Computed values

| Compound | Symmetry | System | Functional | Remark | Result | lab value |
|---|---|---|---|---|---|---|
| rhombohedral Cs2BaTe2O6 | No. 166 | - | r2SCAN+rVV10 | - | heat of formation -1.9 eV per atom | - |
| Hf2Ta2PTe4 | P4/m | - | a learned potential, on a structure that the potential relaxed and DFT didn't | - | volume after relaxation with a machine-learning interatomic potential instead of DFT 29.30 Å³ per atom; MLIP formation energy (MLIP-relaxed structure, no DFT relaxation) -0.714 eV per atom; energy relative to competing phases from a machine-learning potential, on a geometry optimized with the potential but not with DFT 231 meV per atom | - |
| hexagonal TaSbS2 | No. 187 | - | DFT (r2SCAN) | - | ρ 7.30 g/cm³; signed distance to the hull of all other phases (positive above) 60 meV per atom; energy of cohesion 4.94 eV per atom; D(EF) 0.21 per eV per atom | - |
| tetragonal Ti3Ru2 | No. 139 | at the lattice parameters of Ru2Al3 | DFT-PBEsol | - | D(E) averaged from about 0.2 eV below to about 0.2 eV above EF 0.468 states/eV per atom; intraband plasma frequency ωp (isotropic average) 4.393 eV; ab-plane unscreened plasma frequency 5.020 eV; intraband plasma frequency ωp (E ∥ c) 2.738 eV; orientationally averaged ρλ figure of merit 12.28 10⁻¹⁶ Ω m²; ρλ figure of merit for basal-plane transport 9.525 10⁻¹⁶ Ω m² | - |
| MgNiIrH6 | P312 | - | a learned potential, on a structure that the potential relaxed and DFT didn't | - | volume after relaxation with a machine-learning interatomic potential instead of DFT 8.23 Å³ per atom; MLIP formation energy (MLIP-relaxed structure, no DFT relaxation) -0.036 eV per atom; energy relative to competing phases from a machine-learning potential, on a geometry optimized with the potential but not with DFT 191 meV per atom | - |
| orthorhombic HgLuTlTe3 | No. 63 | - | hybrid DFT (HSE06) | - | calculated minimum direct band gap 1.62 eV | - |
| trigonal Cu3CsS2 | No. 164 | - | hybrid DFT (HSE06) | - | heat of formation -0.7 eV per atom | - |
| CuCoS4 | P21/c | - | DFT (r2SCAN) | - | a* minus b* in the CIE L*a*b* colour space 5 | - |
| tetragonal Hf2BaSrO6 | No. 123 | under biaxial strain of -0.8% in the (110) plane | optB88-vdW | - | calculated direct gap Eg,dir 3.836 eV | - |
| tetragonal Bi4PbHg3Rb2 | No. 99 | - | r2SCAN, for the best-conducting or the mean polarisation | above a zero of ε1 at 2.08 eV that is too damped to count | Epl of the lowest plasmon mode (best-conducting or average polarization) 10.12 eV | - |
| monoclinic Y8C3I9 | No. 12 | - | r2SCAN+rVV10 | the magnetic order is undecided | net spin moment 0.0 Bohr magnetons per atom | - |
| orthorhombic SnBeF4 | No. 20 | - | DFT (r2SCAN) | - | maximum thickness-extensional electromechanical coupling k_t² 0.5 %; maximum longitudinal piezoelectric strain coefficient 3.4 pC/N; maximum longitudinal piezoelectric stress coefficient 0.12 C m⁻²; max. clamped-film piezoelectric constant e31,f 0.18 C m⁻²; maximum piezoelectric voltage constant g33 47.0 mV m/N; maximum energy harvesting figure of merit e31,f²/ε 0.4 GPa | - |
| rhombohedral Al4ScCa | No. 166 | - | DFT (r2SCAN) | - | ρ 2.74 g/cm³; signed distance to the hull of all other phases (positive above) 20 meV per atom; energy of cohesion 3.84 eV per atom; D(EF) 0.52 per eV per atom | - |
| monoclinic GaO2H | No. 11 | - | r2SCAN+rVV10 | - | heat of formation -1.7 eV per atom | GaO2H (Pnma): formation enthalpy = -705.1 kJ/mol (powder, from solubility measurements and heat-capacity entropy) |
| KInSnTe4 | I222 | element: In | PET-OMAD, harmonic (on a structure that the potential relaxed and DFT didn't) | - | lowest zone-center optical phonon frequency (MLIP, imaginary shown as negative) 12 cm⁻¹; highest Γ-point phonon frequency without LO-TO splitting (machine-learning potential) 200 cm⁻¹; MLIP-predicted frequency of the softest cell-doubling mode (negative for an unstable mode) 13 cm⁻¹; largest imaginary phonon frequency from a machine-learning potential (given as negative, 0 if none) 0 cm⁻¹; MLIP maximum phonon frequency 205 cm⁻¹; first moment of the normalised phonon DOS from a machine-learned potential 94 cm⁻¹ | - |
| orthorhombic WCoI5 | No. 67 | - | r2SCAN+U+rVV10 | - | average volume per atom 39 Å³ per atom | - |